According to DFT-r2SCAN, NiCu3Zn4 [No. 123] has a volume per atom of 12 Å3/atom.
At the SevenNet-0 (machine-learned potential) level, Ti4Zn2ON [No. 12] (2 + 2 superlattice) shows a volume per atom of 13 Å3/atom.
According to DFT-r2SCAN, TaNbNi6 [No. 25] has a volume per atom of 12 Å3/atom.
At the DFT-r2SCAN level, Mg2Rh5SnB2 [No. 127] shows a volume per atom of 13 Å3/atom.
At the DFT-r2SCAN level, AlTa3N4 [Pm-3m] shows a volume per atom of 10 Å3/atom.
According to r2SCAN+rVV10, Ir2Cu2Pt [No. 12] has a volume per atom of 13 Å3/atom.
At the DFT-PBEsol level, GaSc2Al2N5 [C2] shows a volume per atom of 12 Å3/atom.
At the DFT-PBEsol level, Ca4ZnSe5 [No. 166] shows a volume per atom of 24 Å3/atom.
According to r2SCAN+rVV10, BiInS2 [P2] has a volume per atom of 25 Å3/atom.
At the PET-OMat-S (machine-learned potential) level, CuFe4Pd2Ni [No. 123] shows a volume per atom of 13 Å3/atom.
At the DFT-HSE06 level, LiCuAl2Se2S2 [No. 5] (1 + 1 superlattice) shows a volume per atom of 21 Å3/atom.
At the r2SCAN+rVV10 level, KMnPuSe3 [No. 63] shows a volume per atom of 28 Å3/atom.
According to DFT-r2SCAN, Ba2Pd3Sn4Ge [No. 115] has a volume per atom of 25 Å3/atom.
At the DFT-r2SCAN level, Nb3V2Te4 [C2/m] shows a volume per atom of 23 Å3/atom.
According to HSEsol, LaLuAg2Cu2Zn6 [Imm2] (+1.6% biaxial strain in the (010) plane) has a volume per atom of 17 Å3/atom.
According to r2SCAN+rVV10, NbSeF9 [No. 146] has a volume per atom of 15 Å3/atom. Measurements on it find a volume of 16.45 Å³/atom (diffraction).
At the SCAN+rVV10 level, HfNiCuIn [No. 216] shows a volume per atom of 15 Å3/atom.
At the DFT-r2SCAN level, Ca2ZnAl7 [No. 115] shows a volume per atom of 21 Å3/atom.
According to r2SCAN+rVV10, CsZn2NpCl8 [R-3] has a volume per atom of 28 Å3/atom.
According to DFT-HSE06, Zr2RuIn [No. 123] (at 4 GPa) has a volume per atom of 19 Å3/atom.
At the DFT-r2SCAN level, Zr6Pd2Au [No. 139] shows a volume per atom of 20 Å3/atom.
At the DFT-r2SCAN level, wurtz-stannite Cu2MgSiSe4 shows a volume per atom of 22 Å3/atom. As measured, it has a volume of 21.98 Å³/atom (293 K, diffraction).
At the DFT-HSE06 level, chalcopyrite copper aluminum disulfide shows a volume per atom of 19 Å3/atom. When CuAlS2 (I-42d) is measured, the volume is 18.38 Å³/atom (diffraction).
According to r2SCAN+rVV10, Nb3MnP4 [No. 194] has a volume per atom of 16 Å3/atom.